{"compound": "AgSnGaF6", "space_group": "P312", "method": "r2SCAN", "lowest ω_opt(Γ) (< 0 if imaginary) [cm⁻¹]": -55.64, "relative permittivity ε_r (electronic contribution, averaged over directions)": 2.912, "n_∞ (orientational average)": 1.706, "birefringence n_∥ − n_⊥ relative to the optic axis": -0.015}
{"compound": "chalcopyrite CuBSe2", "space_group": "I-42d, no. 122", "method": "r2SCAN", "lowest ω_opt(Γ) (< 0 if imaginary) [cm⁻¹]": 77.99, "mean κ_lat (T = 300 K) [W m-1 K-1]": 7.419, "κ_L perpendicular to c at 300 K [W m-1 K-1]": 7.042, "mean phonon thermal conductivity κ_ph at 300 K, excluding phonon-isotope scattering [W m-1 K-1]": 7.671}
{"compound": "Mg2ZnSSe2", "space_group": "P3m1, no. 156", "method": "r2SCAN", "lowest ω_opt(Γ) (< 0 if imaginary) [cm⁻¹]": 32.44}
{"compound": "SiP", "space_group": "C2/m, no. 12", "system": "uniaxially strained by +1.5% along [010]", "method": "PET-MAD-S 1.6+D3(BJ) (machine-learned potential)", "lowest ω_opt(Γ) (< 0 if imaginary) [cm⁻¹]": 92.82}
{"compound": "CaAlYZn", "space_group": "P4mm, no. 99", "method": "PBEsol", "lowest ω_opt(Γ) (< 0 if imaginary) [cm⁻¹]": 118.8}
{"compound": "RbGaH4", "space_group": "F-43m, no. 216", "system": "ε_biax = -0.5% in the (111) plane", "method": "PBEsol", "lowest ω_opt(Γ) (< 0 if imaginary) [cm⁻¹]": 81.30, "relative permittivity ε_r (electronic contribution, averaged over directions)": 2.839, "n_∞ (orientational average)": 1.685, "birefringence n_∥ − n_⊥ relative to the optic axis": -0.001}
{"compound": "ordered PtSe1.5Te0.5", "space_group": "P3m1, no. 156", "system": "uniaxially strained by -1% along [1-100]", "method": "r2SCAN+D3(BJ)", "lowest ω_opt(Γ) (< 0 if imaginary) [cm⁻¹]": 33.30}
{"compound": "GaN", "system": "ε_biax = +1% in the (11-20) plane", "experiment": "GaN (P63mc): thermal conductivity 2 W/(cm K) (single crystal, 1e+18 carriers per cm³, in the basal plane, 298 K, n-type, laser flash); unstrained GaN (P63mc): thermal conductivity 210 W/(m K) (300 K), thermal conductivity 200 W/(m K) (along c); unstrained GaN (wurtzite, P63mc): electronic permittivity 5.35 (high-frequency)", "method": "PBEsol", "lowest ω_opt(Γ) (< 0 if imaginary) [cm⁻¹]": 136.0, "relative permittivity ε_r (electronic contribution, averaged over directions)": 5.997, "mean κ_lat (T = 300 K) [W m-1 K-1]": 198.9, "κ_L perpendicular to c at 300 K [W m-1 K-1]": 200.7, "lattice thermal conductivity in the c direction at 300 K [W m-1 K-1]": 195.4, "mean phonon thermal conductivity κ_ph at 300 K, excluding phonon-isotope scattering [W m-1 K-1]": 270.4}
{"compound": "K2LaYO4", "space_group": "P2/m, no. 10", "system": "[010]–[001] shear strain: +3.38%", "method": "r2SCAN", "lowest ω_opt(Γ) (< 0 if imaginary) [cm⁻¹]": 86.47, "relative permittivity ε_r (electronic contribution, averaged over directions)": 3.415, "n_∞ (orientational average)": 1.848}
{"compound": "YIn2Te2S2", "space_group": "Cm", "system": "on the lattice of ScIn2Te2S2", "method": "PET-OMAD-S (machine-learned potential)", "lowest ω_opt(Γ) (< 0 if imaginary) [cm⁻¹]": 18.50}
{"compound": "ZnAu3", "space_group": "Pm-3m, no. 221", "method": "LDA", "lowest ω_opt(Γ) (< 0 if imaginary) [cm⁻¹]": 71.38}
{"compound": "La2PSb", "space_group": "P4/mmm", "system": "on the lattice of La2AsSb", "method": "PET-OMat-S (machine-learned potential)", "lowest ω_opt(Γ) (< 0 if imaginary) [cm⁻¹]": 46.41}
{"compound": "MgNb2Ni3", "space_group": "P4/mmm, no. 123", "method": "PET-OMat-S (machine-learned potential)", "lowest ω_opt(Γ) (< 0 if imaginary) [cm⁻¹]": 90.87}
{"compound": "Sc4SbTe4", "space_group": "C2/m", "method": "PBEsol", "lowest ω_opt(Γ) (< 0 if imaginary) [cm⁻¹]": 60.47}
{"compound": "Ga3PN2", "space_group": "Cmc2_1, no. 36", "system": "in the unit cell of Ga3AsN2", "method": "r2SCAN", "lowest ω_opt(Γ) (< 0 if imaginary) [cm⁻¹]": 117.0}
{"compound": "Na2AgPO4", "space_group": "I-42m", "method": "PBEsol", "lowest ω_opt(Γ) (< 0 if imaginary) [cm⁻¹]": 57.78, "relative permittivity ε_r (electronic contribution, averaged over directions)": 2.957, "mean κ_lat (T = 300 K) [W m-1 K-1]": 1.685, "κ_L perpendicular to c at 300 K [W m-1 K-1]": 1.802, "lattice thermal conductivity in the c direction at 300 K [W m-1 K-1]": 1.451, "mean phonon thermal conductivity κ_ph at 300 K, excluding phonon-isotope scattering [W m-1 K-1]": 1.685}
{"compound": "Li2InYSe4", "space_group": "P2/m, no. 10", "method": "r2SCAN", "lowest ω_opt(Γ) (< 0 if imaginary) [cm⁻¹]": 59.71}
{"compound": "In5PAs3Sb", "space_group": "R3m, no. 160", "method": "PBEsol", "lowest ω_opt(Γ) (< 0 if imaginary) [cm⁻¹]": 27.02}
{"compound": "NiAuPb2", "space_group": "P-3m1", "system": "-3.6% biaxial strain in the (10-10) plane", "method": "PET-MAD-S 1.6 (machine-learned potential)", "lowest ω_opt(Γ) (< 0 if imaginary) [cm⁻¹]": 71.11}
{"compound": "β-MoB2", "system": "pressurized to 5 GPa", "method": "PBEsol", "lowest ω_opt(Γ) (< 0 if imaginary) [cm⁻¹]": 198.2}
{"compound": "SnAs4Se7", "space_group": "P-3m1, no. 164", "system": "in the unit cell of SnSb4Se7", "method": "rVV10", "lowest ω_opt(Γ) (< 0 if imaginary) [cm⁻¹]": -97.89}
{"compound": "FeCo4", "space_group": "I4/m, no. 87", "method": "SevenNet-0 (machine-learned potential)", "lowest ω_opt(Γ) (< 0 if imaginary) [cm⁻¹]": 135.7}
{"compound": "PdAgO2", "space_group": "Pmmm, no. 47", "system": "ε_biax = -1% in the (001) plane", "method": "MACE-MPA-0 (machine-learned potential)", "lowest ω_opt(Γ) (< 0 if imaginary) [cm⁻¹]": 99.88}
{"compound": "K4NiSb2S8", "space_group": "P-1", "system": "on the lattice of K4NiP2S8", "method": "HSE06", "lowest ω_opt(Γ) (< 0 if imaginary) [cm⁻¹]": 43.03}
{"compound": "ZnAl2O4 spinel", "space_group": "Fd-3m", "method": "HSE06", "lowest ω_opt(Γ) (< 0 if imaginary) [cm⁻¹]": 195.4}
{"compound": "Sc4Se3STe2", "space_group": "C2, no. 5", "system": "under biaxial strain of +2% in the (010) plane, other dimensions fixed", "method": "PBEsol", "lowest ω_opt(Γ) (< 0 if imaginary) [cm⁻¹]": 28.96}
{"compound": "cubic BAs", "space_group": "F-43m", "system": "+2% biaxial strain in the (110) plane", "method": "HSE06", "lowest ω_opt(Γ) (< 0 if imaginary) [cm⁻¹]": 684.0}
{"compound": "ScZrCu2", "space_group": "P4mm", "method": "MACE-MPA-0 (machine-learned potential)", "lowest ω_opt(Γ) (< 0 if imaginary) [cm⁻¹]": 123.0}
{"compound": "HfZr5Al3N3", "space_group": "Cm, no. 8", "system": "in the unit cell of HfZr5Ga3N3", "method": "r2SCAN", "lowest ω_opt(Γ) (< 0 if imaginary) [cm⁻¹]": 89.32}
{"compound": "Co2N", "space_group": "Pnnm, no. 58", "system": "[010]–[100] shear strain: +3.6%", "method": "PBEsol", "lowest ω_opt(Γ) (< 0 if imaginary) [cm⁻¹]": 110.5}
{"compound": "La4PtO8", "space_group": "Cmmm, no. 65", "method": "PBEsol", "lowest ω_opt(Γ) (< 0 if imaginary) [cm⁻¹]": -157.3, "relative permittivity ε_r (electronic contribution, averaged over directions)": 5.769, "n_∞ (orientational average)": 2.402}
{"compound": "KAuF6", "space_group": "R-3", "method": "r2SCAN+D3(BJ)-ATM", "lowest ω_opt(Γ) (< 0 if imaginary) [cm⁻¹]": 93.82, "relative permittivity ε_r (electronic contribution, averaged over directions)": 2.557, "n_∞ (orientational average)": 1.599, "birefringence n_∥ − n_⊥ relative to the optic axis": 0.044}